Calculated properties

Within r²SCAN, NbSiAs [P4/nmm] (-2% biaxial strain in the (001) plane) is found to have an out-of-plane (c-axis) ρλ product of 84.73 10⁻¹⁶ Ω m², a strain energy E<sub>s</sub> of 14.91 meV atom⁻¹ and an average in-plane normal stress (+ tensile, − compressive) of -7.686 GPa. AcF3 [Pmmn] was studied in GGA-PBEsol, where its high-frequency dielectric constant equals 3.05, its frequency of the lowest Γ-point optical mode equals 93 cm⁻¹, its highest zone-centre vibrational frequency including the LO shift equals 437 cm⁻¹, its width of the range with a negative dielectric constant within the 30–330 cm⁻¹ window equals 144 cm⁻¹ and its lowest polar phonon frequency equals 124 cm⁻¹. Li2TiS2 [P-3m1] was studied in r²SCAN, where its average volume per atom equals 15.7 Å³/atom. Within GGA-PBE, HfO2 [P-3m1] (no spin) is found to have a crystal density of 6.67 g/cm3 and an E<sub>coh</sub> of 7.45 eV per atom. Experiment gives HfO2 (phase not stated) a density of 10.108 g/cm³ (X-ray diffraction) and a cohesive energy of 7.815 eV per atom (heats of formation). Within RPBE, rock-salt TiN [Fm-3m] is found to have a formation enthalpy of -1.53 eV per atom. When it is measured, the formation enthalpy is -338.1 kJ/mol (cubic, 298 K). RbKPd [F-43m] was studied in r²SCAN, where its crystal density equals 3.08 g/cm3 and its E<sub>coh</sub> equals 1.79 eV per atom. CHNCl<sub>4</sub> [P-1] was studied in r2SCAN+D4, where its crystal density equals 1.98 g/cm3 and its energy relative to the most stable decomposition products equals 169 meV atom⁻¹. Within GGA-PBEsol, zinc-blende indium antimonide [F-43m] is found to have a modulus of rigidity (Hill average) of 20.52 GPa, a modulus of elasticity (Hill average) of 53.07 GPa, a stiffness matrix element C11 of 61.00 GPa, a stiffness matrix element C12 of 33.66 GPa, a stiffness matrix element C44 of 26.94 GPa and a Poisson's ratio (Hill) of 0.293. In the lab, it shows a shear modulus of 22.1 GPa (isotropic average of measured elastic constants), a Young's modulus of 61.9 GPa (zincblende, isotropic polycrystal average), a C11 of 69.18 GPa (zinc blende), a C12 of 37.88 GPa (single crystal, 0 K, ultrasonic pulses), a C44 of 30.2 GPa (ZnS type, single crystal, adiabatic) and a Poisson's ratio of 0.298 (isotropic average of measured elastic constants). Pa<sub>2</sub>NiSi<sub>3</sub> [P-6m2] was studied in r²SCAN, where its crystal density equals 9.35 g/cm3, its energy relative to the most stable decomposition products equals -10 meV atom⁻¹, its E<sub>coh</sub> equals 5.92 eV per atom and its density of states at the Fermi level equals 0.79 per eV per atom. Hf<sub>2</sub>IrCu [Fm-3m] was studied in r²SCAN, where its crystal density equals 14.84 g/cm3, its E<sub>coh</sub> equals 6.54 eV per atom and its density of states at the Fermi level equals 0.65 per eV per atom. BaLa<sub>2</sub>BeO<sub>5</sub> [I4/mcm] was studied in GGA-PBEsol, where its ε(0) equals 26.0. Within TPSS, shandite-type Ni<sub>3</sub>Pb<sub>2</sub>Se<sub>2</sub> [R-3m] is found to have a DOS near E<sub>F</sub> (about ±0.2 eV) of 0.609 states/eV per atom. Within r²SCAN, copper metavanadate [P-1] is found to have a crystal density of 3.93 g/cm3, an energy relative to the most stable decomposition products of -10 meV atom⁻¹ and an E<sub>coh</sub> of 5.49 eV per atom. YAgB<sub>4</sub>S<sub>8</sub> [C2] was studied in r²SCAN, where its crystal density equals 3.41 g/cm3, its energy relative to the most stable decomposition products equals 80 meV atom⁻¹ and its E<sub>coh</sub> equals 4.66 eV per atom. MgZnSe<sub>2</sub> [P3m1] was studied in revTPSS, where its hole effective mass (harmonic mean over directions) equals 0.370 m_e. Within r²SCAN, RbNaSi<sub>2</sub>H<sub>6</sub> [Cm] is found to have a formation enthalpy of -0.14 eV per atom.